Within AM05, Reuss's bound, as under hydrostatic pressure, zircon-type LuPO4 (space group I41/amd) is found to have a K0 of 143 GPa. Experimentally, LuPO4 (I41/amd) has a bulk modulus of 169.3 GPa (Hill average of elastic constants measured by Brillouin scattering).
Within r2SCAN, Gd2Y2O4TeF2 (space group R-3m) is found to have a modulus of rigidity of 62 GPa and a Young's modulus of 160 GPa.
Within r2SCAN+rVV10, C10H13NO5 (space group P-1) is found to have a density of states effective mass for electrons of 4.9 m_0, an effective density of states for electrons at T = 300 K of 2.7e+20 per cm³, a CB1–CB2 separation of 0.08 eV, a hole effective mass of 6.4 m_0, a DOS effective mass m*_DOS (holes) of 6.5 m_0 and an effective density of states for holes at T = 300 K of 4.1e+20 per cm³.
Within r2SCAN, BaAlAu2Zn (space group I-4m2) is found to have a crystal density of 8.984 g/cm3, an average nearest-neighbor distance of 2.794 angstrom, a unit-cell edge length a of 4.467 angstrom, a lattice constant c of 11.55 angstrom and a mean distance d_avg of the 4 nearest atoms from the Al site of 2.615 angstrom.
A nitrogen substitutional on sulfur in BiInS3 (bismuth indium sulfide) (space group P21/m) (Wyck. 2e, frac. coords 0.75 0.25 0.48, defect's lowest-energy growth limit) was studied in r2SCAN+rVV10 with HSE06 band edges, where its charge-state +3 formation energy (EF at the VB maximum) equals 1.71 eV, its charge-state +2 formation energy (EF at the VB maximum) equals 2.39 eV, its charge-state +1 formation energy (EF at the VB maximum) equals 3.31 eV and its charge-state -1 formation energy (EF at the VB maximum) equals 3.83 eV.
The aluminum interstitial in Bi4As2Se3 (space group P-3m1) was studied in a hydrogen-like model (on r2SCAN+rVV10's band mass) (remark: a hydrogen-like estimate), where its defect donor level below the conduction band edge equals 0.00 eV.
Within r2SCAN, Pb3Sn3S2Se4 (space group P-3m1) (+0.75% uniaxial strain parallel to [1-100]) is found to have a unit-cell edge length a of 4.285 angstrom, a lattice constant c of 20.86 angstrom, a crystal density of 6.831 g/cm3, an average nearest-neighbor distance of 3.000 angstrom, a shortest bond length from Pb to its first coordination sphere of 2.989 angstrom and a longest center-to-vertex distance in the Pb coordination polyhedron of 3.084 angstrom.
Fe2Pd2Au intermetallic (space group C2/m) was studied in r2SCAN, where its cell volume per atom equals 14.6 Å³/atom.
Within r2SCAN+rVV10, ordered W0.5Mo0.5S2 (space group P-6m2) is found to have an ab-plane hole mass of 0.67 m_0 and a hole effective mass along the c axis of 0.88 m_0.
BeSiSb2 (space group I-42d) was studied in r2SCAN, where its net spin moment equals 0.00 μ_B/atom.
Within r2SCAN+rVV10, Na6MnSe4 (space group P63mc) (at 300 K) is found to have an a-axis lattice thermal conductivity of 0.96 W/(m·K), a b-direction phonon thermal conductivity kph of 0.96 W/(m·K) and a κL,c of 1.1 W/(m·K).
Within r2SCAN+rVV10, I4/mcm TiSb2(101) on P-4m2 AlGaAs2(112) [zincblende (110)] (remark: this method failed a lab check: work of separation) is found to have a work per unit area to separate the interface into two free surfaces of 1.00 J/m2.
Within r2SCAN with the coupling to phonons, V3MoN4 (space group P-6m2) is found to have a Sommerfeld constant γ from r2SCAN of 5.93 mJ/(mol K²).
Within r2SCAN+rVV10, the Lu2O3(110)/cubic HfO2(110) interface is found to have a work per unit area to separate the interface into two free surfaces of 3.53 J/m2, a shortest distance across the interface of 2.06 angstrom and an interface dipole (ID) of -0.814 eV.
BaCuAmO2(BO3) (space group P4bm) was studied in r2SCAN shifted to the HSE06 gap, where its refractive index extrapolated to infinite wavelength equals 2.20, its ε∞ equals 4.83, its n at 589 nm equals 2.41, its static electronic birefringence equals 0.397, its optical birefringence at 589 nm equals 0.650 and its direct-transition absorption onset at α = 1 × 10⁴ cm⁻¹ equals 2.55 eV.
Ba7Cl2F12 (space group P-6) was studied in r2SCAN, where its K0 equals 58 GPa.
Within r2SCAN+rVV10, a (001) slab of NaHgAs (sodium mercury arsenide) (space group Fddd) is found to have a γ_surf of 0.41 J/m2.
Within r2SCAN, B migration by the interstitial mechanism in HfO2 (monoclinic, charge +3) (remark: this method missed its lab check) is found to have a migration barrier along [0 0 1] of 0.58 eV.
Within r2SCAN, La3Ga2Ge2 (lanthanum gallium germanide) (space group C2/m) is found to have a modulus of rigidity of 41.0 GPa, a Young's modulus of 102 GPa, a Poisson's ratio σ of 0.25, a crystal density of 6.41 g/cm3, a bulk modulus B of 66.6 GPa and a universal anisotropy factor AU of 0.81.
zinc aluminate spinel (space group Fd-3m) was studied in rev-vdW-DF2, where its polycrystalline shear modulus G equals 104 GPa, its polycrystalline Young's modulus E equals 264 GPa, its Poisson's ratio of a randomly oriented polycrystal equals 0.276, its elastic stiffness coefficient c11 equals 284 GPa, its elastic stiffness coefficient c12 equals 152 GPa and its elastic stiffness coefficient c13 equals 152 GPa. Experiment gives it a shear modulus of 95.1 GPa (gahnite, Voigt-Reuss-Hill average, Brillouin scattering), a Young's modulus of 282 GPa (polycrystal), a C11 of 295 GPa (spinel, single crystal, 298 K, Brillouin scattering) and a C12 of 163 GPa (spinel, single crystal, 298 K, Brillouin scattering).
Ca4Au5Ga3 intermetallic (space group Cm) was studied in r2SCAN, where its elastic modulus c11 equals 100 GPa, its elastic modulus c12 equals 58.2 GPa, its elastic modulus c13 equals 49.7 GPa, its elastic modulus c22 equals 126 GPa, its elastic modulus c23 equals 55.0 GPa and its elastic modulus c33 equals 98.5 GPa.
MoMnB3 (molybdenum manganese boride) (space group Cmcm) was studied in r2SCAN, where its absolute value of the nuclear quadrupole coupling constant of manganese equals 20.1 MHz and its highest-frequency Mn NQR line equals 5.92 MHz.
Nb8Au (space group I4/mmm) was studied in PBEsol (remark: without LO-TO splitting), where its top zone-centre optical mode equals 235 cm⁻¹.
Within r2SCAN, YPt3As (yttrium platinum arsenide) (space group I4mm) is found to have a DOS(EF) (with SOC) of 0.39 per eV per atom.
ZnAlPSe (space group R3m) was studied in r2SCAN (remark: signs depend on the cell's orientation), where its ionic contribution to the electro-optic coefficient r33 equals 0.36 pm/V, its ionic contribution to the electro-optic coefficient r22 equals -0.08 pm/V, its ionic contribution to the electro-optic coefficient r51 equals -0.01 pm/V and its ionic contribution to the electro-optic coefficient r13 equals -0.05 pm/V.
Within r2SCAN+rVV10, C28H36N12 (space group P-1) is found to have a ΔE_hull of 267 meV/atom, an E_coh per atom of 4.67 eV/atom and a crystal density of 1.34 g/cm3.
RbMgCrI6 (space group P312) was studied in r2SCAN, where its computed E_gap equals 1.54 eV.
Within r2SCAN, Er2CuB4O10 (space group P21/c) is found to have an elastic modulus c46 of -1.3 GPa.
Within r2SCAN, a neutral vacancy on the silicon sublattice in X2-yttrium monosilicate (space group C2/c) (μ_Si at the Si-rich limit) is found to have a total magnetic moment change ΔM of 0.0 μB.
Li2PdIn intermetallic (space group F-43m) was studied in r2SCAN, where its avg. Bader charge (Li) equals 0.85 e, its avg. Bader charge (Pd) equals -1.39 e and its avg. Bader charge (In) equals -0.31 e.
Y2Co4AlGa3 intermetallic (space group Amm2) was studied in r2SCAN (remark: without LO-TO splitting), where its top zone-centre optical mode equals 380 cm⁻¹.
Fe2TaSi (iron tantalum silicide) (space group Fm-3m) (double counting: fixed, bands: pbesol, kelvin: 600) was studied in PBEsol+DMFT at 600 K with a fixed double counting, where its smaller of the magnetic-ion shares of the valence and conduction band edge states in DMFT, taken as 0 when no gap exists or a wide band sets it equals 0.00 %.